## GaCsO2 (Pbca)
DFT-r2SCAN results
hole effective mass along b: 5.1 m0
mh* along c: 8.8 m0
hole effective mass along a: 18 m0

## Ta2Mo (Fmmm)
HISS results
calculated E_gap: 0.0 eV

## Ba2NdSbO6 (R-3), Si on Sb's site
r2SCAN with HSE06 band edges results
remark: further charges may be stable
ZPL of the conduction-band-to-defect transition (initial charge state 0): 4.20 eV
relaxation energy for electron capture in charge state 0: 1.20 eV
average phonon energy ⟨ħω⟩ for electron trapping at a defect of charge 0: 60 meV
lower bound on the Huang–Rhys factor S for electron capture in charge state 0: 20.1
classical electron capture barrier ΔEb (initial charge 0): 1.87 eV
PL peak position for radiative electron capture by the 0 charge state: 3.00 eV

## GaFeMnTa (F-43m)
DFT-r2SCAN results
remark: metallic, and in good metals electrons carry most of the heat
Pugh's ductility index (B/G): 2.71
longitudinal elastic wave velocity (vl): 4.70 km/s
transverse wave speed cT: 2.34 km/s
average elastic wave velocity vm: 2.62 km/s
θD: 322 K
lower limit of lattice thermal conductivity: 0.89 W/m·K

## AuNaCs (I4/mmm)
DFT-r2SCAN results
plasma energy: 2.04 eV
RMS Fermi velocity: 4.15 ×10⁵ m/s
product of electrical resistivity ρ and carrier mean free path λ: 54.8 ×10⁻¹⁶ Ω m²
smallest principal plasma frequency: 1.38 eV
maximum plasma frequency: 2.29 eV
ρ0λ along the best axis: 45.1 ×10⁻¹⁶ Ω m²

## Ga3AlSb4 (Cm)
PBEsol+D3 results
remark: doubtful: the gap is so narrow that the bands may be crossed or inverted
calculated Eg^dir: 0.099 eV

## AgCeOTe (P4/nmm)
DFT-r2SCAN results
magnetic moment: 0.0 Bohr magnetons per atom

## P42/mnm IrO2(100) on R-3c Ga2O3(10-11)
r2SCAN+rVV10 with HSE06 band edges results
remark: this method failed a lab check: a barrier's change between two metals on one substrate
electron barrier height: 1.88 eV
hole barrier height: 2.76 eV

## perovskite lanthanum scandium oxide, Se atom occupying an O lattice site (4-fold site), 1 out of 24
B1WC results
calculated largest Eg near the Fermi energy: 4.998 eV
calculated E_LUMO − E_HOMO: 4.998 eV
measured: undoped LaScO3 (Pnma): band gap 6.0 eV (onset of optical conductivity)

## amorphous 43.4SnO2–20.5Al2O3–30.1ZnO–6SiO2 (mol%)
DFT-r2SCAN results
remark: a learned potential made the glass
total dielectric constant (electronic + ionic): 11.9

## chalcopyrite-type zinc tin diphosphide, temperature: 300, mass of: P, mass: 74.9
Boltzmann equation in r2SCAN+rVV10, with P's mass set to 74.9 results
share of κ_lat due to interband phonon tunnelling at room temperature (r2SCAN, Boltzmann equation, mass substitution on one element): 1.02 %
four-phonon contribution to the total scattering rate of heat-carrying phonons at room temperature with one element's mass modified (BTE, r2SCAN): 8.7 %
κ-weighted median phonon MFP at room temperature with mass substitution on one element (Boltzmann transport, r2SCAN meta-GGA): 260.8 nm
BTE-calculated LTC along the a axis at room temperature using r2SCAN with one element assigned a different mass: 22.71 W/m·K
b-axis lattice thermal conductivity at room temperature (BTE, r2SCAN) with the atomic mass of one element changed: 22.71 W/m·K
c-axis lattice thermal conductivity at room temperature from the Boltzmann transport equation in r2SCAN with the atomic mass of one element altered: 23.69 W/m·K

## TlGaAl2As4 (P-421m)
DFT-HSE06 results
calculated smallest direct gap: 1.03 eV

## C12H12N6O8 (P21/c)
r2SCAN+rVV10 results
electron effective mass m*: 3.80 m0

## Si(111)/WSi2(110) heterointerface with B atoms occupying Si sites, 1.95×10¹⁴ cm⁻²
DFT-r2SCAN results
remark: the contact is strongly strained; the reference site may not be converged; a lone dopant may differ; an idealized interface; this method failed its lab check
E_seg (from bulk Si): -1.39 eV
dopant energy at the interface relative to that in bulk WSi2: -1.60 eV
transfer energy from bulk Si to bulk WSi2: 0.21 eV

## amorphous 94.7SiO2-5.3Li2O (mol%)
r2SCAN+rVV10 results
remark: a learned potential made the glass
harmonic lattice specific heat CV at 100 K: 0.272 J/g·K
harmonic lattice specific heat CV at 150 K: 0.428 J/g·K
harmonic lattice specific heat CV at 200 K: 0.560 J/g·K
harmonic lattice specific heat CV at 250 K: 0.671 J/g·K
harmonic lattice specific heat CV at room temperature: 0.764 J/g·K
harmonic lattice specific heat CV at 400 K: 0.907 J/g·K

## ZnMgSe2 (P3m1), Zn-on-Mg antisite defect, growth conditions most conducive to defect formation
r2SCAN+rVV10 with HSE06 band edges results
defect formation energy of the 0 charge state for EF at the valence band edge: -0.05 eV

## Tl4Ca8MnTa10NbO39 (P1)
r2SCAN+U results
shear modulus of elasticity: 38 GPa
modulus of elasticity: 99 GPa

## PbSi7C2Ge6 (Imm2), +1.6% [001] uniaxial strain, lateral dimensions fixed
MACE-MPA-0 (machine-learned potential) results
softest optical mode frequency at q = 0 (negative if unstable): 38.03 cm-1

## PtCo2Ti (P4/mmm)
r2SCAN with spin–orbit coupling results
mL(Ti) with spins along the c direction: -0.011 Bohr magnetons

## ZnY2O4 (Fd-3m)
DFT-r2SCAN results
E_hull: 196 meV/atom
cohesive energy per atom: 6.05 eV atom⁻¹
ρ: 5.13 g/cm^3

## CsTi5Se8 (C2/m)
DFT-HSE06 results
largest sphere-integrated Ti moment magnitude: 0.82 Bohr magnetons

## VLiF4 (P2/c)
r2SCAN+U results
spontaneous magnetization: 0.36 T

## cubic pyrochlore calcium pyrotantalate
DFT-r2SCAN results
1D u_rms(Ca) at 0 K: 0.054 angstrom
1D u_rms(Ta) at 0 K: 0.028 angstrom
1D u_rms(O) at 0 K: 0.056 angstrom

## Te3SeO8 (Ama2)
rVV10 results
remark: doubtful
electron effective mass m*: 0.62 m0